Simulation summary

Crystal & Symmetry & System & Functional & Remark & Result & measured \\
\hline
InBi on CdTe(001) & - & - & r2SCAN with HSE06 band edges & this method failed its lab check & φBn -0.33 eV; φBp 1.58 eV & - \\
Hf-Zr-Pt compound Hf₂ZrPt & P4/mmm, tetragonal & - & r2SCAN & - & N(EF) 0.79 per eV per atom & - \\
Ga₃AsSb₂ & P3m1, trigonal & at p = 6 GPa & r2SCAN+SOC & - & average volume per atom 24.6 Å3/atom & - \\
CoP₃ skutterudite & - & - & r2SCAN & - & average volume per atom 14.2 Å3/atom & volume = 14.33 Å³/atom (diffraction) \\
Ag3TaTe2Se2 & F-43m & (110) surface & r2SCAN+rVV10 & - & VBM depth below vacuum 5.74 eV & - \\
inverse perovskite Sm₃InN & - & - & r2SCAN & - & ⟨ε2^inter⟩ (800–2500 nm) 7.2 & - \\
(NH₄)₂NaRh(NO₂)₆ & Fm3̄, cubic & - & r2SCAN & - & convex hull distance ΔE_hull 185 meV per atom; cohesive energy 3.79 eV per atom; ρ_calc 2.51 g/cm3 & - \\
Hf-Co-Pd compound Hf₈Co₃Pd & C222, orthorhombic & - & r2SCAN & - & net spin magnetic moment including spin–orbit interaction 0.77 μB per formula unit & - \\
Cu₂HgSnTe₂Se₂ & C2, monoclinic & point defect F_Te, defect formation energy minimized over growth conditions & r2SCAN+rVV10 with HSE06 band edges & further charges may be stable & formation energy with the Fermi level at midgap 1.35 eV & - \\
lithium copper aluminum sulfide LiCuAl₂S₄ & I4̄, tetragonal & - & r2SCAN & - & hole self-trapping energy 0.17 eV; depth of the in-gap state of the self-trapped hole 0.39 eV & - \\
BaSi₆ON₈ & Imm2, orthorhombic & - & r2SCAN & signs depend on the cell's orientation & ionic contribution to the Pockels coefficient r23 0.65 pm/V; ionic contribution to the Pockels coefficient r42 0.59 pm/V; ionic contribution to the Pockels coefficient r33 0.96 pm/V; ionic contribution to the Pockels coefficient r51 -0.39 pm/V; ionic contribution to the Pockels coefficient r13 -0.09 pm/V & - \\
Hf-Ni-Cu compound Hf₂Ni₂Cu₃ & C2/m, monoclinic & - & r2SCAN & - & average QTAIM atomic volume of Hf 13.8 Å^3; average QTAIM atomic volume of Ni 14.4 Å^3; average QTAIM atomic volume of Cu 13.9 Å^3 & - \\